## InSb2Te4, sheet, two layers, parallel, Te over Te
rev-vdW-DF2 results
remark: doubtful
DOS near EF (about ±0.2 eV): 0.532 states/eV per atom

## trigonal Al2Cu2Li5 (0001) (P-3m1, No. 164)
r2SCAN meta-GGA results
surface energy per unit area: 0.61 J m-2

## rhombohedral MnPbCl6 (R-3m, No. 166)
r2SCAN+U+rVV10 results
E_f: -1.06 eV atom⁻¹

## cubic InRh4Fe3 (Im-3m, No. 229), double counting: fixed, bands: pbesol, kelvin: 600
PBEsol+DMFT at 600 K with a fixed double counting, paramagnetic results
DMFT gap in the paramagnetic phase: 0.0 eV
largest dynamically screened local magnetic moment along a single axis in the paramagnetic phase (DMFT): 2.92 μ_B
max. local √⟨m_z²⟩ (DMFT): 3.06 μ_B

## CdIn2SnO6 (R3), +1.5% uniaxial strain along [1-100]
DFT (PBEsol) results
wavenumber of the lowest-lying optical phonon at the Brillouin zone centre (negative if imaginary): 100.1 1/cm

## AgBiSeS (P63mc), holes
HSE06 + spin-orbit coupling results
Seebeck coefficient at 300 K and a carrier concentration of 1e+18 cm⁻³: 679 uV/K
Seebeck coefficient at 300 K and a carrier concentration of 1e+19 cm⁻³: 481 uV/K
Seebeck coefficient at 300 K and a carrier concentration of 1e+20 cm⁻³: 290 uV/K
Seebeck coefficient at 300 K and a carrier concentration of 1e+21 cm⁻³: 132 uV/K

## orthorhombic C6H12CuN2O8 (Fdd2, No. 43)
HSE06 hybrid DFT results
calculated direct band gap: 4.53 eV

## rhombohedral Dy4Ba3O9 (R32, No. 155)
r2SCAN0 results
volume: 16.8 A^3/atom
measured: Dy4Ba3O9 (R3): volume 17.13 Å³/atom (diffraction)

## hexagonal SnZnY (P63/mmc, No. 194), holes
r2SCAN + spin-orbit coupling results
remark: The undoped crystal's own electrons and holes change the coefficient by 10 μV/K or more up to 10²¹ per cm³ at 300 K, up to 10²¹ at 600 K and up to 10²¹ at 900 K, and the second set's often at heavier doping and lower temperature too. Those values, of which some even have their sign reversed, hang on the overlap, and on giving electrons and holes the same relaxation time. r2SCAN can close a real gap. HSE06 gives these bands no gap
Seebeck coefficient at 300 K and a carrier concentration of 1e+18 cm⁻³: -14 uV/K
Seebeck coefficient at 300 K and a carrier concentration of 1e+19 cm⁻³: -14 uV/K
Seebeck coefficient at 300 K and a carrier concentration of 1e+20 cm⁻³: -13 uV/K

## trigonal PdLiRbF6 (P312, No. 149)
r2SCAN meta-GGA results
hole effective mass in the ab plane: 17 mₑ
hole effective mass along c: 29 mₑ

## triclinic C30H26F8S2 (P-1, No. 2)
r2SCAN meta-GGA results
bandgap (r2SCAN, SOC not included): 2.26 eV

## NdHg (100) on a CaO2 (001) substrate
r2SCAN+rVV10 results
shortest distance across the interface: 2.21 Å
interfacial dipole energy: 0.82 eV